Calculated properties

HfRuNiSi2 (space group I-4m2) by PET-OMAD-S (machine-learned potential) (remark: without LO-TO splitting) → highest Γ-point phonon frequency 533 cm⁻¹
indium(III) phosphide, under 2 GPa by DFT (LDA) (remark: without LO-TO splitting) → highest Γ-point phonon frequency 313 cm⁻¹; vs experimental value: InP (zincblende, F-43m) at ambient pressure: highest zone-centre phonon 308.2 cm⁻¹ (4.2 K, quoted from earlier work)
cristobalite-like germanium diselenide (space group I-42d) by DFT-PBEsol (remark: without LO-TO splitting) → highest Γ-point phonon frequency 290 cm⁻¹
half-Heusler TiPtGe (space group F-43m), under 3 GPa by DFT-PBEsol (remark: without LO-TO splitting) → highest Γ-point phonon frequency 256 cm⁻¹